First-principles data

When tetragonal Pb2AuYBa2 (P-4m2) is calculated with GGA-PBE, the net magnetic moment is 0.00 μB per atom.

When a 2D form of PtSSe (bilayer, one layer rotated by 180°, Se directly above S) is calculated with LDA (VWN), the calculated smallest direct gap is 0.976 eV.

We ran PBEsol with the coupling to phonons on SrAgH3 (Pm-3m) and found that its Sommerfeld coefficient γ is 0.68 mJ/(mol K²).

We ran r²SCAN on La2YbY2 (R-3m) and found that its largest atomic moment is 0.33 μB, its magnetisation is 0.06 T, its size of the spin polarisation at Fermi level is 16 % and its lead of parallel spins over the best other order is 40.7 meV per magnetic atom.

Experimentally, Cs2O2 (Immm) has a highest zone-centre phonon of 742.5 cm⁻¹ (powder, Raman). When orthorhombic Cs2O2 (Immm) is calculated with r²SCAN (remark: without LO-TO splitting), the highest zone-center phonon frequency is 822 cm⁻¹.

When CoSi (P213) is measured, the linear thermal expansion coefficient is 9.8 10⁻⁶/K (300 K, dilatometry). When B20 CoSi is calculated with GGA-PBEsol, the mean linear thermal expansion at 300 K in the full quasi-harmonic approximation by PBEsol is 9.1 10⁻⁶/K and the share of the positive part of the expansion at 300 K that modes with a negative Grüneisen parameter cancel, by PBEsol is 0.0 %.

We ran GGA-PBE on CaClF (Pnma) and found that its calculated band gap is 5.75 eV.

We ran r²SCAN on GdAl2 (P63/mmc) and found that its volume is 20.5 Å³ per atom.

When Tc2OsC (P-3m1) is calculated with r²SCAN, the bulk modulus is 382 GPa.

We ran r²SCAN on tetragonal Bi2AgLu (P4/nmm) and found that its net magnetic moment is 0.00 μB per atom.

When B1 SrTe (at 2 GPa) is calculated with PBE+D3, the volume is 34.9 Å³ per atom.

We ran GGA-PBEsol on Pd4Cu3Zn (Im-3m) and found that its volume is 13.1 Å³ per atom.